Calculations on C₁₂H₁₂N₂O₅SZn [P1̄] with r2SCAN yield a bandgap (r2SCAN, SOC not included) of 2.40 eV.
Experimentally, Sn4Se3S (alloy, Pnma) has a band gap of 0.94 eV (300 K). With r2SCAN, we obtain for Sn4Se3S [Pmn21] a bandgap (r2SCAN, SOC not included) of 0.51 eV.
Calculations on strontium tetraphosphate (Sr₃P₄O₁₃) [P1̄] with r2SCAN yield a bandgap (r2SCAN, SOC not included) of 6.14 eV.
With r2SCAN, we obtain for AlAgCaF₆ [P3̄1c] a bandgap (r2SCAN, SOC not included) of 3.55 eV.
Calculations on Cs6SnCl8 [R-3] with r2SCAN yield a bandgap (r2SCAN, SOC not included) of 4.20 eV.
With r2SCAN, we obtain for AgAlTeSe [I212121] a bandgap (r2SCAN, SOC not included) of 1.63 eV.
Calculations on C₈H₈N₂O₄S₂ [P2₁/c] with r2SCAN yield a bandgap (r2SCAN, SOC not included) of 3.05 eV.
Calculations on InNaCl₃ [R3] with r2SCAN yield a bandgap (r2SCAN, SOC not included) of 2.85 eV.
With r2SCAN, we obtain for Na6Mo10O33 [P-1] a bandgap (r2SCAN, SOC not included) of 3.35 eV.
With r2SCAN, we obtain for HfNa₂Te₃ [C2/m] a bandgap (r2SCAN, SOC not included) of 1.22 eV.